Calculated properties

With r2SCAN+rVV10, we obtain for Ga2Al4Sb3As3 (I-42d) a compression modulus of 66 GPa.
With PET-MAD-S 1.6 (machine-learned potential), we obtain for Pb3ZnS3Te (R3m) a compression modulus of 29 GPa.
Calculations on Y3Ni8Ir (R-3m) with r2SCAN meta-GGA yield a compression modulus of 154 GPa.
With DFT (PBEsol), we obtain for LiCu2TaS4 (P-42m) a compression modulus of 27 GPa.
Calculations on Na2PdF4 (P2_1/c) with r2SCAN meta-GGA yield a compression modulus of 44 GPa.
Calculations on HfIr2Cu (I4/mmm) with DFT (PBEsol) yield a compression modulus of 241 GPa.
With r2SCAN meta-GGA, we obtain for Ti3ZnN (Cmcm) a compression modulus of 160 GPa.
Calculations on Ni2InAs (Pbcm) with r2SCAN meta-GGA yield a compression modulus of 130 GPa.
With r2SCAN meta-GGA, we obtain for Hf2MoC3 (P-3m1) a compression modulus of 280 GPa.
Calculations on Ba2GeS4 (Pnma) with r2SCAN+rVV10 yield a compression modulus of 39 GPa.
Calculations on Mg2FeTa2O8 (C2/c) with r2SCAN+U yield a compression modulus of 146 GPa.
With r2SCAN meta-GGA, we obtain for Y3GaO (Pm-3m) a compression modulus of 91 GPa.
Calculations on Ba5Rh2Pd2Ge4H5F (I-4m2) with DFT (PBEsol) yield a compression modulus of 51 GPa.
With r2SCAN meta-GGA, we obtain for SrMnRuP2 (I-4m2) a compression modulus of 80 GPa.
With r2SCAN+rVV10, we obtain for Ta2CSe2 (P-3m1) a compression modulus of 73 GPa.
Calculations on monoclinic CaSi2O5 with vdW-DF-cx yield a compression modulus of 170 GPa. Experiment gives it a bulk modulus of 178.2 GPa (single crystal, single-crystal X-ray diffraction to 5.9 GPa).